When AgCe5Sn3 (space group P6_3/mcm, no. 193) is calculated with r2SCAN, the Ce 5d projected DOS at the Fermi level (states/eV per Ce atom) is 0.34, the Ce 4f projected DOS at the Fermi level (states/eV per Ce atom) is 0.81, the Ag 4d projected DOS at the Fermi level (states/eV per Ag atom) is 0.014, the Sn 5s projected DOS at the Fermi level (states/eV per Sn atom) is 0.003 and the Sn 5p projected DOS at the Fermi level (states/eV per Sn atom) is 0.14.
We ran SevenNet-0 (machine-learned potential) on Mg2GeO4 (magnesium orthogermanate) (space group Cmc2_1, no. 36) and found that its lowest ω_opt(Γ) (< 0 if imaginary) is 65.30 cm⁻¹.
We ran GW (G₀W₀@r2SCAN) on BiSbTe2S (space group R3m) and found that its theoretical smallest direct band-gap energy Eg,dir is 0.68 eV, its quasiparticle weight at the valence band maximum is 0.76 and its Z factor at the conduction band edge is 0.78.
We ran HSE06 on the Cu_Si defect in Si2ON2 (disilicon dinitride oxide) (space group Cmc2_1, no. 36) and found that its no-phonon line energy for electron trapping by the defect in charge state -1 is 3.97 eV, its lattice relaxation energy for electron capture by the -1 charge state is 0.70 eV, its ⟨ħω⟩ (e⁻ capture, initial q = -1) is 109 meV, its HR factor S, lower limit (e⁻ capture, charge state -1) is 6.4, its classical CC-diagram barrier to nonradiative electron trapping by a defect of charge -1 is 3.81 eV and its emission peak energy for radiative electron capture in charge state -1 is 3.27 eV.
When Po2Sb2Te (space group R-3m, no. 166) is calculated with r2SCAN+rVV10, the density is 7.68 g/cc, the decomposition energy (negative if stable) is -17 meV/atom, the cohesive energy is 2.67 eV/atom and the Fermi-level density of states is 0.01 per eV per atom.
We ran r2SCAN+rVV10 and r2SCAN on NbSeO5 (space group P1) and found that its frequency of the strongest IR mode is 533 cm⁻¹, its intensity of the strongest IR band is 2090 km/mol, its infrared intensity sum is 9251 km/mol and its ωLO,max is 1001 cm⁻¹.
When the 193Ir Mössbauer spectrum of BaIr3Si2 (space group P6/mmm) is calculated with r2SCAN, the isomer shift (IS) at the Ir site relative to Ir metal is -0.23 mm/s.
When BaK4O18V6 (space group R3c, no. 161) is calculated with r2SCAN, the K 3p electron count per atom (filled states) is 6.0, the potassium 3p band centre (filled states only, valence band top at zero) is -10.93 eV, the Ba 5p electron count per atom (filled states) is 6.0, the barium 5p band centre (filled states only, valence band top at zero) is -9.60 eV, the V 3d electron count per atom (filled states) is 3.0 and the vanadium 3d band centre (filled states only, valence band top at zero) is -2.82 eV.
When As2Ba5Bi (space group I4/mcm, no. 140) is calculated with r2SCAN+rVV10, the interstitial electron count per f.u. is 0.19.
We ran r2SCAN on BaSi2 (space group P4332) (+0.5% uniaxial strain along [001]) and found that its volume per atom is 25.6 A^3/atom. Experimentally, unstrained BaSi2 (P-3m1) has a volume of 25.20 Å³/atom (diffraction).
We ran PBEsol on Al2Ga2SbAs3 (space group Pmm2) (-0.75% biaxial strain in the (001) plane) and found that its E(ε) − E(0) is 0.883 meV/atom and its average in-plane stress (tensile positive) is -0.786 GPa.
When AuPdTi4 (space group P4/mmm, no. 123) is calculated with r2SCAN, the ħω_p (intraband, unscreened) is 3.72 eV, the minimum Drude plasma frequency over polarization directions is 2.88 eV, the lowest plasmon energy ħω_pl is 12.58 eV, the −Re(ε)/Im(ε) at a wavelength of 633 nm is 0.13, the opaque-surface solar absorptance α_sol is 40 % and the visible light transmittance of a 10 nm film is 18 %.